DFT results

## Mg3BiSb5 (I212121)
hybrid DFT (HSE06) results
calculated lowest direct bandgap: 1.22 eV

## monoclinic CsUOBr$_4$ (C2/m, no. 12)
hybrid DFT (HSE06) results
calculated lowest direct bandgap: 3.17 eV

## In4AsP3 (P-43m)
GW (G0W0@r2SCAN) results
calculated lowest direct bandgap: 1.14 eV
QP renormalization factor Z$_{VBM}$: 0.76
quasiparticle weight at the conduction band minimum: 0.78
calculated SOC-corrected band gap: 1.09 eV
calculated minimum direct band gap with spin-orbit coupling: 1.09 eV

## spinel LiCrGeO$_4$ (Imma, no. 74)
hybrid DFT (HSE06) results
calculated lowest direct bandgap: 4.97 eV

## hexagonal LaPoF (P6$_3$/mmc, no. 194)
DFT (r2SCAN) results
calculated lowest direct bandgap: 0.98 eV
calculated SOC-corrected band gap: 0.30 eV

## monoclinic Rb$_3$La$_2$HoTe$_6$ (C2/m, no. 12)
hybrid DFT (HSE06) results
remark: 4f levels left out
calculated lowest direct bandgap: 2.60 eV

## K3CaHP2O8 (C2/m)
HSE06+D3 results
calculated lowest direct bandgap: 7.09 eV
crystal density: 2.85 g/cm3
ΔE vs. competing phases: -23 meV per atom

## rhombohedral HgZnTeS (R3m, no. 160)
HSE06+D3 results
calculated lowest direct bandgap: 0.63 eV
calculated SOC-corrected band gap: 0.38 eV
crystal density: 6.78 g/cm3
ΔE vs. competing phases: 149 meV per atom

## AgCuS (Cmcm)
hybrid DFT (HSE06) results
calculated lowest direct bandgap: 1.03 eV
calculated SOC-corrected band gap: 1.03 eV
lab value: AgCuS (room-temperature orthorhombic (beta), Cmc21): band gap 0.9 eV (optical diffuse reflectance)

## rhombohedral CsNa$_2$PuI$_6$ (R3, no. 146)
r2SCAN+rVV10 results
calculated lowest direct bandgap: 1.02 eV
calculated SOC-corrected band gap: 0.89 eV

## tetragonal FrCuCoS$_2$ (I-4m2, no. 119)
hybrid DFT (HSE06) results
calculated lowest direct bandgap: 2.53 eV
calculated SOC-corrected band gap: 2.15 eV

## orthorhombic magnesium manganite (Pbcm, no. 57)
r2SCAN+U results
calculated lowest direct bandgap: 1.59 eV